| formula | space group | case | theory | remark | result | expt. |
|---|---|---|---|---|---|---|
| CsSmSiS$_4$ | P2$_1$2$_1$2$_1$ | Cs-on-Sm antisite defect | r2SCAN+rVV10 with HSE06 band edges | 4f levels left out | transition level above valence band (-1/-2) 1.57 eV; transition level below conduction band (-1/-2) 2.25 eV | - |
| Mg$_2$Pd$_5$Zn$_5$ | C2/m | - | DFT-r2SCAN | - | permittivity at 633 nm (ε1) -12; permittivity at 633 nm (ε2) 9.5 | - |
| La$_2$NiSb$_4$ | P$\bar{4}$m2 | - | DFT-r2SCAN | - | superconducting temperature at other mu star (0.10) 0.49 K; superconducting temperature at other mu star (0.16) 0.00 K | - |
| Rb$_2$PaBr$_2$Cl$_4$ | I4/mmm | - | DFT-HSE06 | - | theoretical band gap 3.34 eV | - |
| CsRbInBr$_3$ | Cmmm | - | r2SCAN+rVV10 | - | energy above hull 61 meV/atom; cohesive energy 3.00 eV/atom; density 4.19 g/cm³ | - |
| CaPdP2O7 | Imma | - | DFT-r2SCAN | - | density 3.85 g/cm³; energy above competing phases -13 meV/atom; cohesive energy 5.33 eV/atom | - |
| Ti2ZnN | P63/mmc | at 600 K | DFT-r2SCAN | - | cubic forces at classical thermal displacements percent of harmonic 20; four phonon percent of heat carrying phonons scattering 17; tunnelling percent of conductivity 3 | - |
| LiInTe$_2$ | P$\bar{3}$m1 | under uniaxial strain of +0.75% in the [11$\bar{2}$0] direction | DFT-PBEsol | doubtful: the gap is so narrow that the bands may be crossed or inverted | theoretical smallest direct gap 0.887 eV | unstrained LiInTe2 (chalcopyrite, I-42d): band gap 1.46 eV |
| CuCNS | P63mc | Cd substituting for Cu, 1 in 8 | DFT-PBEsol | - | theoretical widest gap near the Fermi level 1.067 eV; theoretical gap between filled and empty levels 0.000 eV | undoped CuCNS (P63mc): band gap 3.6 eV |
| GeSi$_5$ | P2/c | - | DFT-r2SCAN | - | theoretical band gap 0.71 eV | - |
| anti-bixbyite Mg$_3$N$_2$ | - | neutral Mg vacancy, Mg-rich conditions | DFT-r2SCAN | - | unrelaxed formation energy 6.24 eV; change of net moment 2 μB | - |
| SrCaCu$_2$As$_2$ | P$\bar{3}$m1 | - | DFT-PBEsol | - | density of states within about 0.4 eV of the Fermi level 0.193 states/eV per atom | - |
| PtPdNi$_6$ | P4/mmm | Co substituting for Pd, on 1 of 4 sublattice sites | optPBE-vdW | doubtful: it includes the strain energy of another functional's geometry | substitution energy -0.05 eV | - |
| Ge$_2$Si$_5$H$_2$ | Cm | - | r2SCAN+D4 | - | bulk modulus 24 GPa | - |
| LuHCl2 | P63/mmc | - | r2SCAN+rVV10 | - | energy above hull 0.0 meV/atom; cohesive energy 4.42 eV/atom; density 5.59 g/cm³ | - |
| Ba$_2$CuAu$_3$Ge$_4$ | P$\bar{4}$m2 | - | DFT-r2SCAN | - | mean Bader charge (Ba) 1.30 e; mean Bader charge (Cu) -0.06 e; mean Bader charge (Au) -0.85 e; mean Bader charge (Ge) 0.00 e | - |
| CaMgAu$_2$Ga$_2$ | P$\bar{3}$m1 | - | DFT-r2SCAN | - | states at Fermi level with spin-orbit coupling 0.35 per eV per atom | - |
| HoZnSn2 | P4/nmm | - | DFT-r2SCAN | - | nearest neighbours (Zn–Sn) 2.79 Å; nearest neighbours (Sn–Sn) 3.05 Å; nearest neighbours (Ho–Sn) 3.13 Å | - |
| ZnInGaSe$_2$S$_2$ | P1 | - | DFT-r2SCAN | signs depend on the cell's orientation | piezoelectric strain coefficient (d11) -0.8 pC/N; piezoelectric strain coefficient (d12) 0.4 pC/N; piezoelectric strain coefficient (d13) 0.0 pC/N; piezoelectric strain coefficient (d14) 4.0 pC/N; piezoelectric strain coefficient (d15) -2.2 pC/N; piezoelectric strain coefficient (d16) 0.4 pC/N | - |
| ScZrBi | I4/mmm | - | DFT-r2SCAN | - | elastic constant (C11) 107 GPa; elastic constant (C12) 67.7 GPa; elastic constant (C13) 53.9 GPa; elastic constant (C33) 157 GPa; elastic constant (C44) 34.8 GPa; elastic constant (C66) 51.0 GPa | - |
| Au$_3$In$_4$ | C2/m | - | DFT-r2SCAN | - | shear modulus 19.1 GPa; Young's modulus 53.1 GPa; Poisson ratio 0.39; density 10.9 g/cm³; hydrostatic bulk modulus 78.2 GPa; universal anisotropy index 1.9 | - |
| Tb$_5$CoSb$_2$ | Pnma | - | r2SCAN+rVV10 | - | states at the Fermi level per eV per atom of its element (Tb 5d) 0.47; states at the Fermi level per eV per atom of its element (Co 3d) 0.23; states at the Fermi level per eV per atom of its element (Sb 5s) 0.004; states at the Fermi level per eV per atom of its element (Sb 5p) 0.056 | - |
| Pd$_2$Pt$_3$Zn$_4$ | P$\bar{3}$m1 | - | DFT-r2SCAN | - | resistivity times mean free path along worst axis 18.6 ×10⁻¹⁶ Ω m² | - |
| Ta2Fe3Ga | P63/mmc | - | DFT-r2SCAN | - | lattice constant a 4.838 Å; lattice constant c 8.033 Å; density 12.22 g/cm³; mean distance to the nearest neighbour 2.528 Å; shortest distance between two atoms 2.337 Å | - |